Simulation summary

AlBP2 [P-4m2, #115] / PBEsol on HSE06 bands+SOC / orientation-averaged electron mobility at 300 K 248.7 cm²/(V s) / in-plane (basal) electron mobility at 300 K 219.0 cm²/(V s) / electron mobility along the c axis at 300 K 308.0 cm²/(V s) / directionally averaged electron mobility in the plane of the applied strain at T = 300 K 263.5 cm²/(V s) / μ_n (300 K, normal to strain plane) 219.0 cm²/(V s) / μ_h (300 K, directional average) 399.6 cm²/(V s)
gallium(III) phosphide, (001) in-plane biaxial strain of +1.2% / PBEsol on HSE06 bands+SOC / orientation-averaged electron mobility at 300 K 463.8 cm²/(V s) / directionally averaged electron mobility in the plane of the applied strain at T = 300 K 621.1 cm²/(V s) / μ_n (300 K, normal to strain plane) 149.2 cm²/(V s) / μ_h (300 K, directional average) 423.2 cm²/(V s) / average μ_h in the strain plane at 300 K 369.4 cm²/(V s) / 300 K hole mobility in the direction normal to the strained plane 530.9 cm²/(V s); vs lab value: unstrained GaP (F-43m): electron mobility = 0.019 m²/(V s) (293 K); unstrained GaP (zincblende, F-43m): hole mobility = 150 cm²/(V s) (300 K)
ScInN2 [P-4m2], +1% biaxial strain in the (001) plane / PBEsol on HSE06 bands+SOC / orientation-averaged electron mobility at 300 K 625.4 cm²/(V s) / directionally averaged electron mobility in the plane of the applied strain at T = 300 K 685.2 cm²/(V s) / μ_n (300 K, normal to strain plane) 505.8 cm²/(V s) / μ_h (300 K, directional average) 41.32 cm²/(V s) / average μ_h in the strain plane at 300 K 38.86 cm²/(V s) / 300 K hole mobility in the direction normal to the strained plane 46.23 cm²/(V s)
scandium aluminum nitride (Sc2AlN3) [P-3m1, #164] / PBEsol on HSE06 bands+SOC / orientation-averaged electron mobility at 300 K 582.0 cm²/(V s) / in-plane (basal) electron mobility at 300 K 585.4 cm²/(V s) / electron mobility along the c axis at 300 K 575.2 cm²/(V s) / μ_h (300 K, directional average) 386.2 cm²/(V s) / hole mobility perpendicular to the c axis at 300 K 253.7 cm²/(V s) / hole drift mobility μ_p (∥ c, T = 300 K) 651.1 cm²/(V s)
magnesia / PBEsol on HSE06 bands+SOC / orientation-averaged electron mobility at 300 K 295.0 cm²/(V s); vs lab value: electron mobility = 10 cm²/(V s)
ordered CdS0.5Te0.5 [P-4m2, #115], (001) in-plane biaxial strain of -0.75% / PBEsol on HSE06 bands+SOC / orientation-averaged electron mobility at 300 K 671.8 cm²/(V s) / directionally averaged electron mobility in the plane of the applied strain at T = 300 K 672.9 cm²/(V s) / μ_n (300 K, normal to strain plane) 669.7 cm²/(V s) / μ_h (300 K, directional average) 123.8 cm²/(V s) / average μ_h in the strain plane at 300 K 154.2 cm²/(V s) / 300 K hole mobility in the direction normal to the strained plane 63.22 cm²/(V s)
B2AsSb [R3m], -3% uniaxial strain along [0001] / PBEsol on HSE06 bands+SOC / orientation-averaged electron mobility at 300 K 331.7 cm²/(V s) / μ_e along the stress axis at 300 K 201.1 cm²/(V s) / mean electron mobility transverse to the applied stress at 300 K 397.0 cm²/(V s) / μ_h (300 K, directional average) 1489 cm²/(V s) / hole mobility parallel to the applied stress at 300 K 1421 cm²/(V s) / μ_p (⊥ stress, avg., 300 K) 1523 cm²/(V s)
AlBN2 [Pm, #6] / PBEsol on HSE06 bands+SOC / orientation-averaged electron mobility at 300 K 143.4 cm²/(V s)
zinc-blende ZnS [F-43m], at 7.5 GPa / PBEsol on HSE06 bands+SOC / orientation-averaged electron mobility at 300 K 497.4 cm²/(V s) / μ_h (300 K, directional average) 63.50 cm²/(V s); vs lab value: ZnS (cubic, F-43m) at ambient pressure: hole mobility = 0.001 m²/(V s), or 10 cm²/(V s) (298 K); ZnS (sphalerite, F-43m) at ambient pressure: electron mobility = 180 cm²/(V s) (298 K)
NaCl-type magnesium selenide, pressure: 3 GPa / PBEsol on HSE06 bands+SOC / orientation-averaged electron mobility at 300 K 169.4 cm²/(V s) / μ_h (300 K, directional average) 30.19 cm²/(V s)
Na2Te [Fm-3m] / PBEsol on HSE06 bands+SOC / orientation-averaged electron mobility at 300 K 133.1 cm²/(V s)
zinc-blende GaAs [F-43m], -2% biaxial strain in the (001) plane / PBEsol on HSE06 bands+SOC / orientation-averaged electron mobility at 300 K 8445 cm²/(V s) / directionally averaged electron mobility in the plane of the applied strain at T = 300 K 8598 cm²/(V s) / μ_n (300 K, normal to strain plane) 8138 cm²/(V s) / μ_h (300 K, directional average) 848.4 cm²/(V s) / average μ_h in the strain plane at 300 K 991.7 cm²/(V s) / 300 K hole mobility in the direction normal to the strained plane 561.7 cm²/(V s); vs lab value: unstrained GaAs (F-43m): electron mobility = 8500 cm²/(V s) (300 K, handbook's upper value for pure samples), hole mobility = 400 cm²/(V s) (low field)
zinc-blende BeS [F-43m] / PBEsol on HSE06 bands+SOC / orientation-averaged electron mobility at 300 K 573.5 cm²/(V s) / μ_e along the stress axis at 300 K 573.5 cm²/(V s) / mean electron mobility transverse to the applied stress at 300 K 573.5 cm²/(V s) / μ_h (300 K, directional average) 153.3 cm²/(V s) / hole mobility parallel to the applied stress at 300 K 153.3 cm²/(V s) / μ_p (⊥ stress, avg., 300 K) 153.3 cm²/(V s)
zinc-blende boron monophosphide [F-43m, #216] / PBEsol on HSE06 bands+SOC / orientation-averaged electron mobility at 300 K 1388 cm²/(V s) / μ_e along the stress axis at 300 K 1388 cm²/(V s) / mean electron mobility transverse to the applied stress at 300 K 1388 cm²/(V s) / μ_h (300 K, directional average) 1020 cm²/(V s) / hole mobility parallel to the applied stress at 300 K 1020 cm²/(V s) / μ_p (⊥ stress, avg., 300 K) 1020 cm²/(V s); vs lab value: electron mobility = 120 cm²/(V s) (300 K, drift mobility, purest material), hole mobility = 500 cm²/(V s) (300 K, drift mobility, purest material)
2H-SiC [P63mc], at 20 GPa / PBEsol on HSE06 bands+SOC / orientation-averaged electron mobility at 300 K 1550 cm²/(V s) / in-plane (basal) electron mobility at 300 K 1410 cm²/(V s) / electron mobility along the c axis at 300 K 1828 cm²/(V s) / μ_h (300 K, directional average) 108.6 cm²/(V s) / hole mobility perpendicular to the c axis at 300 K 115.3 cm²/(V s) / hole drift mobility μ_p (∥ c, T = 300 K) 94.98 cm²/(V s); vs lab value: SiC (4H, P63mc): electron mobility = 1000 cm²/(V s) (in the basal plane, 298 K, low doping), electron mobility = 1000 cm²/(V s) (along c, 298 K, light doping, 1e14 cm-3); SiC (4H, P63mc) at ambient pressure: hole mobility = 120 cm²/(V s) (in the basal plane, 298 K), hole mobility = 120 cm²/(V s) (along c, 298 K); SiC (phase not stated) at ambient pressure: electron mobility = 950 cm²/(V s), hole mobility = 40 cm²/(V s) (300 K, drift mobility, purest material)
cadmium(II) telluride, ε_[001] = -3%, uniaxial / PBEsol on HSE06 bands+SOC / orientation-averaged electron mobility at 300 K 1303 cm²/(V s) / μ_e along the stress axis at 300 K 1314 cm²/(V s) / mean electron mobility transverse to the applied stress at 300 K 1298 cm²/(V s) / μ_h (300 K, directional average) 141.6 cm²/(V s) / hole mobility parallel to the applied stress at 300 K 187.7 cm²/(V s) / μ_p (⊥ stress, avg., 300 K) 118.5 cm²/(V s); vs lab value: CdTe (F-43m): electron mobility = 1050 cm²/(V s) (300 K, undoped); unstrained CdTe (F-43m): hole mobility = 100 cm²/(V s) (maximum value)
GaAlN2 [P3m1], +2.4% biaxial strain in the (0001) plane / PBEsol on HSE06 bands+SOC / orientation-averaged electron mobility at 300 K 1055 cm²/(V s) / directionally averaged electron mobility in the plane of the applied strain at T = 300 K 1195 cm²/(V s) / μ_n (300 K, normal to strain plane) 773.2 cm²/(V s) / μ_h (300 K, directional average) 81.98 cm²/(V s) / average μ_h in the strain plane at 300 K 39.83 cm²/(V s) / 300 K hole mobility in the direction normal to the strained plane 166.3 cm²/(V s); vs lab value: Al0.5Ga0.5N (alloy, P63mc): electron mobility = 74 cm²/(V s) (film, 4.4e+18 carriers per cm³, n-type, Si-In co-doped); Al0.5Ga0.5N (alloy, wurtzite, P63mc): hole mobility = 2.7 cm²/(V s) (film, 2.2e+17 carriers per cm³, p-type, Mg-doped, on AlN/sapphire template)
ordered AlAs0.5Sb0.5 [P-4m2, #115] / PBEsol on HSE06 bands+SOC / orientation-averaged electron mobility at 300 K 1449 cm²/(V s) / in-plane (basal) electron mobility at 300 K 1473 cm²/(V s) / electron mobility along the c axis at 300 K 1400 cm²/(V s) / directionally averaged electron mobility in the plane of the applied strain at T = 300 K 1473 cm²/(V s) / μ_n (300 K, normal to strain plane) 1400 cm²/(V s)
beta-dimagnesium silicide, ε_[111] = +3%, uniaxial / PBEsol on HSE06 bands+SOC / orientation-averaged electron mobility at 300 K 402.8 cm²/(V s) / μ_e along the stress axis at 300 K 593.5 cm²/(V s) / mean electron mobility transverse to the applied stress at 300 K 307.5 cm²/(V s) / μ_h (300 K, directional average) 187.5 cm²/(V s) / hole mobility parallel to the applied stress at 300 K 64.24 cm²/(V s) / μ_p (⊥ stress, avg., 300 K) 249.1 cm²/(V s); vs lab value: unstrained Mg2Si (Fm-3m): electron mobility = 400 cm²/(V s) (298 K); unstrained Mg2Si (antifluorite, Fm-3m): hole mobility = 70 cm²/(V s) (298 K)
rock-salt barium monoselenide, (001) in-plane biaxial strain of -1% / PBEsol on HSE06 bands+SOC / orientation-averaged electron mobility at 300 K 43.02 cm²/(V s) / directionally averaged electron mobility in the plane of the applied strain at T = 300 K 43.00 cm²/(V s) / μ_n (300 K, normal to strain plane) 43.07 cm²/(V s)
O3-RhNaO2 / PBEsol on HSE06 bands+SOC / orientation-averaged electron mobility at 300 K 48.55 cm²/(V s) / in-plane (basal) electron mobility at 300 K 55.21 cm²/(V s) / electron mobility along the c axis at 300 K 35.23 cm²/(V s) / directionally averaged electron mobility in the plane of the applied strain at T = 300 K 45.22 cm²/(V s) / μ_n (300 K, normal to strain plane) 55.21 cm²/(V s)
magnesium germanium nitride [P3m1, #156], (0001) in-plane biaxial strain of -3% / PBEsol on HSE06 bands+SOC / orientation-averaged electron mobility at 300 K 549.7 cm²/(V s) / directionally averaged electron mobility in the plane of the applied strain at T = 300 K 574.0 cm²/(V s) / μ_n (300 K, normal to strain plane) 501.1 cm²/(V s)
zinc-blende cadmium(II) sulfide, (110) in-plane biaxial strain of +0.75% / PBEsol on HSE06 bands+SOC / orientation-averaged electron mobility at 300 K 385.4 cm²/(V s) / directionally averaged electron mobility in the plane of the applied strain at T = 300 K 390.1 cm²/(V s) / μ_n (300 K, normal to strain plane) 375.9 cm²/(V s) / μ_h (300 K, directional average) 34.86 cm²/(V s) / average μ_h in the strain plane at 300 K 24.27 cm²/(V s) / 300 K hole mobility in the direction normal to the strained plane 56.05 cm²/(V s); vs lab value: unstrained CdS (sphalerite, F-43m): electron mobility = 20 cm²/(V s); unstrained CdS (wurtzite, P63mc): hole mobility = 50 cm²/(V s) (300 K)
zinc-blende CdSe [F-43m], -0.8% uniaxial strain along [001] / PBEsol on HSE06 bands+SOC / orientation-averaged electron mobility at 300 K 751.0 cm²/(V s) / μ_e along the stress axis at 300 K 751.4 cm²/(V s) / mean electron mobility transverse to the applied stress at 300 K 750.7 cm²/(V s) / μ_h (300 K, directional average) 50.88 cm²/(V s) / hole mobility parallel to the applied stress at 300 K 55.41 cm²/(V s) / μ_p (⊥ stress, avg., 300 K) 48.61 cm²/(V s); vs lab value: unstrained CdSe (zincblende, F-43m): hole mobility = 10 cm²/(V s) (intrinsic); unstrained CdSe (β, F-43m): electron mobility = 500 cm²/(V s) (single crystal, 300 K, largest measured, nearly pure)